Simulation summary

DFT (r2SCAN) gives Sc6SiP2Te3 in C2/m an ε_2^inter(0.5 eV) of 2.1, an ε_2^inter(0.75 eV) of 2.4, an ε_2^inter(1 eV) of 4.4, an ε_2^inter(1.25 eV) of 7.1, an ε_2^inter(1.5 eV) of 10 and an ε_2^inter(2 eV) of 12. r2SCAN, at 300 K with vibrations predicts that SrGeO3 in Pm-3m has an atomic volume of 11.2 Å3/atom. In the lab, SrGeO3 (C2/c) shows a volume of 15.91 Å³/atom (293 K, diffraction). r2SCAN+rVV10 predicts that the Th(111)/Mg(0001) interface has a work of separation of 1.59 J/m², a minimum distance across the interface d_min of 3.23 Å and a work function of Th minus that of Mg of -0.290 eV. r2SCAN+U predicts that SrCrF₄ in I4/mcm has a local magnetic moment on Cr of 3.07 μB. derived from HSE06, and from the study of self-trapping (r2SCAN, with the carrier's self-interaction removed), with any spin-orbit correction gives Ba5TaMo4O9F21 in P1 a calculated separation of the self-trapped hole level from the CBM (any SOC correction included in the gap) of 1.69 eV. DFT (r2SCAN) gives CaPdAu4 in F-43m a B_0 of 115 GPa. optPBE-vdW gives V₅Si in Cmmm a density of states within about 0.2 eV of the Fermi energy of 1.004 states/eV per atom. r2SCAN with HSE06 band edges predicts that antisite oxygen on the fluorine sublattice in Mg₃(BO₃)F₃ in P6₃/m has a number of unpaired electrons in the 0 charge state of 1 and a number of unpaired electrons in the -1 charge state of 0.00. rVV10 predicts that Sn2PtS4Se2 in C2/m has an arithmetic mean of the Voigt and Reuss shear moduli of 20.38 GPa, a Young's modulus (Voigt–Reuss–Hill average) of 51.98 GPa and a Poisson's ratio (Hill) of 0.276. DFT (r2SCAN) gives Ti₇Co₆ in R-3m an electronic DOS at the Fermi energy of 0.79 per eV per atom. hybrid DFT (HSE06) gives CaNb₂O₆ (calcium metaniobate) in C2/m a calculated smallest direct band-gap energy E_g,dir of 5.27 eV and a calculated band gap with SOC of 5.27 eV. DFT (r2SCAN) gives LiY₂MnS₅ in Cmc2₁ an occupation n_4d per Y atom of 1.8, an occupation n_3d per Mn atom of 5.4, an occupied Mn 3d band center relative to the valence band maximum of -2.82 eV, an occupation n_3p per S atom of 4.8 and an occupied S 3p band center relative to the valence band maximum of -2.56 eV. DFT (PBEsol) gives Ga5Al2P3Sb4 in R3m (+1.5% biaxial strain in the (0001) plane) a minimum optical phonon frequency ω_min at the Γ point (imaginary modes negative) of 29.36 cm-1. r2SCAN+U predicts that LiBaCoF6 in P21/c has a heat of formation of -3.11 eV per atom. DFT (PBEsol) gives Ni2MnGa in I4/mmm a largest atom-resolved magnetic moment of 3.11 μB, a spontaneous magnetization of 1.01 T, an abs((N_↑ − N_↓)/(N_↑ + N_↓)) at E_F of 23 % and a min(E_non-FM) − E_FM of 91 meV per magnetic atom. In experiments on Ni2MnGa (14M martensite), the saturation magnetisation is 0.603 T (nominal composition). In experiments on Ni2MnGa (tetragonal martensite), the ordered moment is 2.83 μB (for Mn, extrapolated to 0 K by fit, polarised neutron scattering). DFT (PBEsol) gives Mg2CdZnO4 in Cm (+0.5% biaxial strain in the (001) plane) a static k value of 8.3.